N7 Na1 P4 [No. 15], temperature: 600 K by r2SCAN meta-GGA → κ_ph 9.1 W/m·K, k_L (no isotope scattering) 9.2 W/m·K, lattice thermal conductivity at a grain size of 100 nm 6.5 W/m·K, phonon thermal diffusivity D_ph 3.0 mm²/s, heat capacity at constant volume (C_v) 3.09 MJ/(m³ K), anharmonic phonon line width in % of frequency (heat-capacity-weighted average) 1.9
InCrO3 [Pnma], at 600 K by r2SCAN+U → lattice thermal conductivity along the a axis 2.6 W/m·K, κ_L along b 2.1 W/m·K, phonon thermal conductivity parallel to c 2.0 W/m·K
Al1 As3 Sr3 [No. 64], temperature: 300 K by r2SCAN+rVV10 → lattice thermal conductivity along the a axis 1.7 W/m·K, κ_L along b 1.6 W/m·K, phonon thermal conductivity parallel to c 2.1 W/m·K
GeS2 [P42/nmc], at 600 K by r2SCAN+rVV10 → κ_ph 12 W/m·K, k_L (no isotope scattering) 12 W/m·K, lattice thermal conductivity at a grain size of 100 nm 9.0 W/m·K, phonon thermal diffusivity D_ph 6.5 mm²/s, heat capacity at constant volume (C_v) 1.81 MJ/(m³ K), anharmonic phonon line width in % of frequency (heat-capacity-weighted average) 1.8
strontium orthostannate [No. 55], temperature: 300 K by r2SCAN meta-GGA → κ_ph 9.0 W/m·K, k_L (no isotope scattering) 9.1 W/m·K, lattice thermal conductivity at a grain size of 100 nm 5.5 W/m·K, phonon thermal diffusivity D_ph 3.9 mm²/s, heat capacity at constant volume (C_v) 2.32 MJ/(m³ K), anharmonic phonon line width in % of frequency (heat-capacity-weighted average) 2.1
Ca3 F3 S1 [No. 148], temperature: 600 K by r2SCAN meta-GGA → lattice thermal conductivity along the a axis 2.1 W/m·K, κ_L along b 2.1 W/m·K, phonon thermal conductivity parallel to c 2.5 W/m·K
Ba3 Fe2 O6 [No. 139], temperature: 300 K by r2SCAN+U → κ_ph 5.1 W/m·K, k_L (no isotope scattering) 5.1 W/m·K, lattice thermal conductivity at a grain size of 100 nm 3.5 W/m·K, phonon thermal diffusivity D_ph 2.2 mm²/s, heat capacity at constant volume (C_v) 2.27 MJ/(m³ K), anharmonic phonon line width in % of frequency (heat-capacity-weighted average) 3.1
tetragonal inverse spinel zinc germanate, temperature: 600 K by r2SCAN meta-GGA → κ_ph 5.3 W/m·K, k_L (no isotope scattering) 5.4 W/m·K, lattice thermal conductivity at a grain size of 100 nm 3.4 W/m·K, phonon thermal diffusivity D_ph 1.4 mm²/s, heat capacity at constant volume (C_v) 3.69 MJ/(m³ K), anharmonic phonon line width in % of frequency (heat-capacity-weighted average) 4.6
silver gallium telluride [No. 115], temperature: 300 K by r2SCAN+rVV10 → lattice thermal conductivity along the a axis 2.5 W/m·K, κ_L along b 2.5 W/m·K, phonon thermal conductivity parallel to c 1.6 W/m·K; vs experiment: AgGaTe2 (chalcopyrite, I-42d): thermal conductivity = 1 W/(m K) (300 K)
Ge1 Nb2 O6 [No. 9], temperature: 300 K by r2SCAN meta-GGA → lattice thermal conductivity along the a axis 3.6 W/m·K, κ_L along b 4.1 W/m·K, phonon thermal conductivity parallel to c 5.1 W/m·K
ZnNi4O5 [Immm], at 300 K by r2SCAN+U → lattice thermal conductivity along the a axis 25 W/m·K, κ_L along b 24 W/m·K, phonon thermal conductivity parallel to c 21 W/m·K
KBePO4 [Pna21], at 300 K by r2SCAN meta-GGA → lattice thermal conductivity along the a axis 0.91 W/m·K
Al1 Ga1 Te2 [No. 187], temperature: 600 K by r2SCAN+rVV10 → κ_ph 5.8 W/m·K, k_L (no isotope scattering) 6.0 W/m·K, lattice thermal conductivity at a grain size of 100 nm 3.7 W/m·K, phonon thermal diffusivity D_ph 4.4 mm²/s, heat capacity at constant volume (C_v) 1.32 MJ/(m³ K), anharmonic phonon line width in % of frequency (heat-capacity-weighted average) 1.6
Mo1 Se6 Te2 W3 [No. 187], temperature: 600 K by r2SCAN+rVV10 → lattice thermal conductivity along the a axis 22 W/m·K, κ_L along b 22 W/m·K, phonon thermal conductivity parallel to c 0.86 W/m·K
Sr6NiRu2O12 [C2/m], at 600 K by r2SCAN+U → κ_ph 1.9 W/m·K, k_L (no isotope scattering) 1.9 W/m·K, lattice thermal conductivity at a grain size of 100 nm 1.7 W/m·K, phonon thermal diffusivity D_ph 0.68 mm²/s, heat capacity at constant volume (C_v) 2.86 MJ/(m³ K), anharmonic phonon line width in % of frequency (heat-capacity-weighted average) 6.4
Zn2Ge2AsP3 [C2], at 300 K by r2SCAN meta-GGA → lattice thermal conductivity along the a axis 28 W/m·K, κ_L along b 26 W/m·K, phonon thermal conductivity parallel to c 30 W/m·K
Ga1 In1 S2 Se1 [No. 36], temperature: 600 K by r2SCAN+rVV10 → lattice thermal conductivity along the a axis 3.2 W/m·K, κ_L along b 0.60 W/m·K, phonon thermal conductivity parallel to c 2.8 W/m·K
Cu2 Ga1 Mn1 Se4 [No. 82], temperature: 300 K by r2SCAN meta-GGA (remark: metallic, and in good metals electrons carry most of the heat; the lattice part leaves out scattering by electrons, so may be too high) → κ_ph 7.8 W/m·K, k_L (no isotope scattering) 7.9 W/m·K, lattice thermal conductivity at a grain size of 100 nm 3.6 W/m·K, phonon thermal diffusivity D_ph 4.4 mm²/s, heat capacity at constant volume (C_v) 1.78 MJ/(m³ K), anharmonic phonon line width in % of frequency (heat-capacity-weighted average) 1.5
Co1 Fe1 O5 P1 [No. 62], temperature: 300 K by r2SCAN+U → κ_ph 3.5 W/m·K, k_L (no isotope scattering) 3.6 W/m·K, lattice thermal conductivity at a grain size of 100 nm 2.7 W/m·K, phonon thermal diffusivity D_ph 1.4 mm²/s, heat capacity at constant volume (C_v) 2.62 MJ/(m³ K), anharmonic phonon line width in % of frequency (heat-capacity-weighted average) 2.5
La1 O6 Rh1 Te1 [No. 163], temperature: 300 K by r2SCAN meta-GGA → lattice thermal conductivity along the a axis 8.9 W/m·K, κ_L along b 8.9 W/m·K, phonon thermal conductivity parallel to c 6.1 W/m·K
Mg2NiO3 [C2/m], at 600 K by r2SCAN+U → lattice thermal conductivity along the a axis 12 W/m·K, κ_L along b 10 W/m·K, phonon thermal conductivity parallel to c 11 W/m·K
Ag1 Al2 Au1 O4 [No. 187], temperature: 600 K by r2SCAN meta-GGA → κ_ph 16 W/m·K, k_L (no isotope scattering) 16 W/m·K, lattice thermal conductivity at a grain size of 100 nm 12 W/m·K, phonon thermal diffusivity D_ph 4.5 mm²/s, heat capacity at constant volume (C_v) 3.43 MJ/(m³ K), anharmonic phonon line width in % of frequency (heat-capacity-weighted average) 2.0
Ca1 Ni1 O7 P2 [No. 2], temperature: 300 K by r2SCAN+U → lattice thermal conductivity along the a axis 2.2 W/m·K, κ_L along b 2.6 W/m·K, phonon thermal conductivity parallel to c 1.9 W/m·K
Hf1 Mg1 N2 [No. 62], temperature: 600 K by r2SCAN meta-GGA → κ_ph 10 W/m·K, k_L (no isotope scattering) 10 W/m·K, lattice thermal conductivity at a grain size of 100 nm 5.7 W/m·K, phonon thermal diffusivity D_ph 3.5 mm²/s, heat capacity at constant volume (C_v) 2.93 MJ/(m³ K), anharmonic phonon line width in % of frequency (heat-capacity-weighted average) 2.4
Ba9 Ge4 O1 [No. 87], temperature: 300 K by r2SCAN meta-GGA → κ_ph 0.53 W/m·K, k_L (no isotope scattering) 0.53 W/m·K, lattice thermal conductivity at a grain size of 100 nm 0.44 W/m·K, phonon thermal diffusivity D_ph 0.47 mm²/s, heat capacity at constant volume (C_v) 1.12 MJ/(m³ K), anharmonic phonon line width in % of frequency (heat-capacity-weighted average) 5.9
Zn2Sn2As3P [C2], at 300 K by r2SCAN+rVV10 → κ_ph 19 W/m·K, k_L (no isotope scattering) 19 W/m·K, lattice thermal conductivity at a grain size of 100 nm 6.2 W/m·K, phonon thermal diffusivity D_ph 12 mm²/s, heat capacity at constant volume (C_v) 1.59 MJ/(m³ K), anharmonic phonon line width in % of frequency (heat-capacity-weighted average) 1.1; vs experiment: ZnSnP0.5As1.5 (alloy, I-42d): thermal conductivity = 2.8 W/(m K) (300 K, flash thermal diffusivity)
Al2 Cr3 Cu1 Se8 [No. 160], temperature: 300 K by r2SCAN meta-GGA → κ_ph 8.6 W/m·K, k_L (no isotope scattering) 8.8 W/m·K, lattice thermal conductivity at a grain size of 100 nm 3.9 W/m·K, phonon thermal diffusivity D_ph 4.7 mm²/s, heat capacity at constant volume (C_v) 1.85 MJ/(m³ K), anharmonic phonon line width in % of frequency (heat-capacity-weighted average) 0.93
Nb2Pd3Se8 [Pbam], at 600 K by r2SCAN meta-GGA → κ_ph 4.0 W/m·K, k_L (no isotope scattering) 4.0 W/m·K, lattice thermal conductivity at a grain size of 100 nm 2.7 W/m·K, phonon thermal diffusivity D_ph 2.3 mm²/s, heat capacity at constant volume (C_v) 1.74 MJ/(m³ K), anharmonic phonon line width in % of frequency (heat-capacity-weighted average) 1.6
Ce1 Cr1 S3 [No. 62], temperature: 300 K by r2SCAN meta-GGA → lattice thermal conductivity along the a axis 2.8 W/m·K, κ_L along b 7.7 W/m·K, phonon thermal conductivity parallel to c 3.3 W/m·K
Ba1 Mg2 O3 [No. 71], temperature: 600 K by r2SCAN meta-GGA → κ_ph 4.8 W/m·K, k_L (no isotope scattering) 4.9 W/m·K, lattice thermal conductivity at a grain size of 100 nm 3.9 W/m·K, phonon thermal diffusivity D_ph 1.6 mm²/s, heat capacity at constant volume (C_v) 2.95 MJ/(m³ K), anharmonic phonon line width in % of frequency (heat-capacity-weighted average) 4.2
Mn1 S4 Sc1 Zn1 [No. 74], temperature: 600 K by r2SCAN meta-GGA (remark: metallic, and in good metals electrons carry most of the heat; the lattice part leaves out scattering by electrons, so may be too high) → lattice thermal conductivity along the a axis 2.9 W/m·K, κ_L along b 2.6 W/m·K, phonon thermal conductivity parallel to c 2.6 W/m·K
copper niobate [No. 2], temperature: 600 K by r2SCAN meta-GGA → lattice thermal conductivity along the a axis 4.8 W/m·K, κ_L along b 4.6 W/m·K, phonon thermal conductivity parallel to c 3.3 W/m·K